* SnAuTi (No. 216): r²SCAN+rVV10 net moment 0.3 μB per atom
* ScGa2AlO6 (R3), Ge substituting for Al, 1 in 4: SevenNet-0 (machine-learned potential) substitution energy 4.2 eV
* alpha-quartz silicon dioxide, uniaxial [0001] strain of +2.4%: BKS (force field) volume 13 Å³ per atom [expt.: unstrained SiO2 (P3221): volume = 12.58 Å³/atom (298 K, diffraction)]
* perovskite UBaS$_3$: r2SCAN largest atomic moment 1.89 μB, magnetisation 0.16 T